First-principles data

DFT-PBEsol predicts that AlCoGa (space group P42/mmc) has a ΔHf of -0.4 eV per atom.
r2SCAN+rVV10 gives Ga8Te7Se5 (space group P1) a ΔHf of -0.5 eV per atom.
r2SCAN+rVV10 predicts that GeTe (space group P213) has a ΔHf of 0.0 eV per atom. In experiments on GeTe (R3m), the formation enthalpy is -7.8 kcal/mol, or -0.169 eV/atom (298 K).
DFT-r2SCAN predicts that Ag2MnO6Tl2 (space group C2/m) has a ΔHf of -0.9 eV per atom.
DFT-r2SCAN gives Sc5Si2Sn2 (space group Cmce) a ΔHf of -0.8 eV per atom.
DFT-r2SCAN gives Cu3InSc4 (space group R-3m) a ΔHf of -0.3 eV per atom.
DFT-r2SCAN predicts that L21 GaNi2Zr has a ΔHf of -0.5 eV per atom.
DFT (LDA) predicts that AgAuInSb (space group P3m1) has a ΔHf of -0.1 eV per atom.
DFT-r2SCAN predicts that Co2Ir3V4 (space group C2/m) has a ΔHf of -0.3 eV per atom.
DFT-r2SCAN gives AlLa2Pd4Zn3 (space group P-4m2) a ΔHf of -0.7 eV per atom.
DFT-r2SCAN gives ScPtAg (space group Cmcm) a ΔHf of -0.8 eV per atom.
PET-OMATPES (a learned potential that was trained on r2SCAN), at its own relaxed structure and not DFT's gives TaMn2 (space group P63/mmc) a ΔHf of -0.1 eV per atom. Measurements on it find a formation enthalpy of -43 kJ/mol (by direct synthesis calorimetry).
DFT-HSE06 gives HfS7Sn3Te (space group P3m1) (remark: doubtful: it includes the strain energy of another functional's geometry) a ΔHf of -0.7 eV per atom.
DFT-r2SCAN predicts that Ir3Pu2Si (space group R-3m) has a ΔHf of -0.9 eV per atom.
DFT-r2SCAN predicts that Ba2GeAs2 (space group P21/c) has a ΔHf of -1.1 eV per atom.
DFT-r2SCAN predicts that Ba3Ga4Mg4 (space group Immm) has a ΔHf of -0.3 eV per atom.
DFT-PBEsol gives Cd4Mg3Se2Te5 (space group R3m) a ΔHf of -0.6 eV per atom.
rMS-RPBEl gives BaMoSe3 (space group Pm-3m) a ΔHf of -0.8 eV per atom.
DFT-r2SCAN predicts that BiO8V2Y (space group I-4m2) has a ΔHf of -2.7 eV per atom.
r2SCAN+D3(BJ) predicts that Nb5Se4 (space group I4/m) has a ΔHf of -0.8 eV per atom.
DFT-r2SCAN predicts that Cu3PdSc4 (space group P4/mmm) has a ΔHf of -0.4 eV per atom.
DFT-r2SCAN predicts that Se5Sr3Zr (space group C2/m) has a ΔHf of -2.0 eV per atom.
DFT-r2SCAN predicts that Au5In2Ge (space group P1) has a ΔHf of -0.1 eV per atom.
DFT-PBEsol predicts that Sc4AsTe2Se (space group I4/mmm) has a ΔHf of -1.3 eV per atom.